DFT results

crystal	symmetry	system	theory	remark	V/N [Å³/atom]	expt.
CsAuHgSe2	Cmme	-	DFT (PBEsol)	-	30.5	-
yttrium orthoniobate	P2/c	-1.2% uniaxial strain along [100]	HISS	-	12.0	unstrained YNbO4 (C2/c): volume = 12.36 Å³/atom (diffraction)
Sc5SbP4	Immm	-	HSE06 hybrid DFT	-	20.0	-
Zr12Al5TlN6	P-62m	-	PET-OMat-S (machine-learned potential)	-	16.8	-
Mg6PdSn	P4/mmm	-	r2SCAN meta-GGA	-	20.1	-
Ba2LiAuAs2	P-6m2	-2% biaxial strain in the (10-10) plane	HSE06 hybrid DFT	-	26.5	-
Ta2Nb2AsBi3	Pmm2	-	HSE06 hybrid DFT	-	21.2	-
Mn2RuGa3	P4/mmm	-	PET-OMat-S (machine-learned potential)	doubtful: it relaxed to a cell whose proportions differ from the given one's by over 8%	13.8	-
AuSc6Se3S2	C2/m	-	r2SCAN meta-GGA	-	19.7	-
FePd5S	P4/mmm	-	r2SCAN meta-GGA	-	15.0	-
Sc4CPb2	I4/mmm	-	r2SCAN meta-GGA	-	21.6	-
Ba2Ga7Sn	P-4m2	-	r2SCAN meta-GGA	-	23.6	-
fluorite-type nickel disilicide	-	-1.5% biaxial strain in the (001) plane	WC	-	13.1	unstrained NiSi2 (Fm-3m): volume = 13.17 Å³/atom (diffraction)
B1 aluminium nitride	-	-2% uniaxial strain along [110]	MEAM (force field)	-	8.5	unstrained AlN (P63mc): volume = 10.43 Å³/atom (diffraction)
aluminium tetraoxycarbide	Cmc21	+1.5% uniaxial strain along [001]	DFT (PBEsol)	-	12.6	unstrained Al4CO4 (Cmc21): volume = 12.46 Å³/atom (diffraction)
AuAsO2	C2	-	r2SCAN+rVV10	-	17.2	-